Formula & Symmetry & Functional & Remark & Result & measured \\
\hline
GdPS$_4$ & I4$_1$/acd, no. 142 & DFT-r2SCAN & - & highest phonon frequency 598 cm-1; mean phonon frequency 249 cm-1; Debye temperature of the mean phonon frequency 478 K; widest phonon gap 124 cm-1; zero point energy 46.3 meV/atom; isochoric specific heat at 298 K 0.407 J/(g K) & - \\
NbHfLaO$_6$ & P$\bar{3}$1c, no. 163 & DFT-r2SCAN & - & highest phonon frequency 728 cm-1; mean phonon frequency 338 cm-1; Debye temperature of the mean phonon frequency 649 K; widest phonon gap 42 cm-1; zero point energy 62.9 meV/atom; isochoric specific heat at 298 K 0.345 J/(g K) & - \\
cubic perovskite SrNbO3 & Pm-3m & DFT-r2SCAN & has imaginary modes; may be too low, without LO-TO splitting & highest phonon frequency 756 cm-1 & - \\
Ga$_2$Mg$_2$Te$_2$S$_3$ & P$\bar{3}$m1, no. 164 & r²SCAN+rVV10 & - & highest phonon frequency 445 cm-1; mean phonon frequency 184 cm-1; Debye temperature of the mean phonon frequency 353 K; widest phonon gap 71 cm-1; zero point energy 34.3 meV/atom; isochoric specific heat at 298 K 0.385 J/(g K) & - \\
BeCN$_2$ & I$\bar{4}$m2, no. 119 & DFT-r2SCAN & - & highest phonon frequency 2313 cm-1; highest longitudinal phonon frequency at gamma 2307 cm-1; mean phonon frequency 704 cm-1; Debye temperature of the mean phonon frequency 1350 K; widest phonon gap 726 cm-1; zero point energy 130.9 meV/atom & - \\
CrInF$_6$ & R$\bar{3}$, no. 148 & r²SCAN+U & - & highest phonon frequency 661 cm-1; highest longitudinal phonon frequency at gamma 659 cm-1; mean phonon frequency 301 cm-1; Debye temperature of the mean phonon frequency 577 K; widest phonon gap 55 cm-1; zero point energy 55.9 meV/atom & - \\
BaPd & Cmcm & DFT-r2SCAN & may be too low, without LO-TO splitting & highest phonon frequency 121 cm-1 & - \\
VF$_5$ & Pnma, no. 62 & r²SCAN+rVV10 & - & highest phonon frequency 851 cm-1; highest longitudinal phonon frequency at gamma 851 cm-1; mean phonon frequency 340 cm-1; Debye temperature of the mean phonon frequency 652 K; widest phonon gap 150 cm-1; zero point energy 63.2 meV/atom & - \\
PdF$_3$ & R$\bar{3}$c, no. 167 & DFT-r2SCAN & has imaginary modes; may be too low, without LO-TO splitting & highest phonon frequency 526 cm-1 & - \\
CdMgSe$_2$ & P$\bar{4}$m2, no. 115 & r²SCAN+rVV10 & - & highest phonon frequency 322 cm-1; highest longitudinal phonon frequency at gamma 322 cm-1; mean phonon frequency 158 cm-1; Debye temperature of the mean phonon frequency 304 K; widest phonon gap 63 cm-1; zero point energy 29.4 meV/atom & - \\
CeCa$_4$N$_4$ & C2/m, no. 12 & DFT-r2SCAN & - & highest phonon frequency 522 cm-1; highest longitudinal phonon frequency at gamma 517 cm-1; mean phonon frequency 264 cm-1; Debye temperature of the mean phonon frequency 506 K; widest phonon gap 0 cm-1; zero point energy 49.0 meV/atom & - \\
Sc$_2$Te$_3$ & P2$_1$/m, no. 11 & r²SCAN+rVV10 & - & highest phonon frequency 276 cm-1; highest longitudinal phonon frequency at gamma 273 cm-1; mean phonon frequency 136 cm-1; Debye temperature of the mean phonon frequency 261 K; widest phonon gap 32 cm-1; zero point energy 25.3 meV/atom & - \\
GaCr$_2$C & P6$_3$/mmc, no. 194 & DFT-r2SCAN & - & highest phonon frequency 714 cm-1; mean phonon frequency 319 cm-1; Debye temperature of the mean phonon frequency 612 K; widest phonon gap 171 cm-1; zero point energy 59.3 meV/atom; isochoric specific heat at 298 K 0.430 J/(g K) & - \\
K3Cu3As2 & R-3m & DFT-r2SCAN & - & highest phonon frequency 298 cm-1; highest longitudinal phonon frequency at gamma 298 cm-1; mean phonon frequency 125 cm-1; Debye temperature of the mean phonon frequency 239 K; widest phonon gap 36 cm-1; zero point energy 23.2 meV/atom & - \\
GaAgO$_2$ & Pna2$_1$, no. 33 & DFT-r2SCAN & - & highest phonon frequency 765 cm-1; highest longitudinal phonon frequency at gamma 762 cm-1; mean phonon frequency 300 cm-1; Debye temperature of the mean phonon frequency 575 K; widest phonon gap 150 cm-1; zero point energy 55.8 meV/atom & - \\
trigonal SmH$_3$ & - & DFT-r2SCAN & has imaginary modes; may be too low, without LO-TO splitting & highest phonon frequency 1368 cm-1 & - \\
NaH & Fm-3m & DFT-r2SCAN & - & highest phonon frequency 933 cm-1; highest longitudinal phonon frequency at gamma 933 cm-1; mean phonon frequency 447 cm-1; Debye temperature of the mean phonon frequency 857 K; widest phonon gap 295 cm-1; zero point energy 83.1 meV/atom & - \\
tetragonal BiOCl & P4/nmm & r²SCAN+rVV10 & - & highest phonon frequency 542 cm-1; highest longitudinal phonon frequency at gamma 541 cm-1; mean phonon frequency 215 cm-1; Debye temperature of the mean phonon frequency 412 K; widest phonon gap 58 cm-1; zero point energy 40.0 meV/atom & Debye temperature = 205 K (single crystal, calorimetric, relaxation calorimetry) \\
VFeF$_6$ & R$\bar{3}$, no. 148 & r²SCAN+U & - & highest phonon frequency 631 cm-1; highest longitudinal phonon frequency at gamma 622 cm-1; mean phonon frequency 297 cm-1; Debye temperature of the mean phonon frequency 569 K; widest phonon gap 35 cm-1; zero point energy 55.2 meV/atom & - \\
CH$_4$LiO$_3$P & P2$_1$/c, no. 14 & r²SCAN+rVV10 & - & highest phonon frequency 3126 cm-1; mean phonon frequency 958 cm-1; Debye temperature of the mean phonon frequency 1839 K; widest phonon gap 1542 cm-1; zero point energy 178.2 meV/atom; isochoric specific heat at 298 K 1.16 J/(g K) & - \\
double perovskite PtZnLa$_2$O$_6$ & - & DFT-r2SCAN & - & highest phonon frequency 651 cm-1; highest longitudinal phonon frequency at gamma 639 cm-1; mean phonon frequency 301 cm-1; Debye temperature of the mean phonon frequency 577 K; widest phonon gap 32 cm-1; zero point energy 56.0 meV/atom & - \\
Nb$_3$YS$_6$ & P6$_3$/mcm, no. 193 & DFT-r2SCAN & - & highest phonon frequency 427 cm-1; highest longitudinal phonon frequency at gamma 427 cm-1; mean phonon frequency 259 cm-1; Debye temperature of the mean phonon frequency 498 K; widest phonon gap 10 cm-1; zero point energy 48.2 meV/atom & - \\
α-NiMoO4 & C2/m & r²SCAN+U & - & highest phonon frequency 1023 cm-1; highest longitudinal phonon frequency at gamma 1021 cm-1; mean phonon frequency 391 cm-1; Debye temperature of the mean phonon frequency 750 K; widest phonon gap 103 cm-1; zero point energy 72.7 meV/atom & - \\
Sr$_2$BaGe$_3$O$_9$ & P$\bar{1}$, no. 2 & DFT-r2SCAN & - & highest phonon frequency 856 cm-1; highest longitudinal phonon frequency at gamma 853 cm-1; mean phonon frequency 345 cm-1; Debye temperature of the mean phonon frequency 661 K; widest phonon gap 116 cm-1; zero point energy 64.1 meV/atom & - \\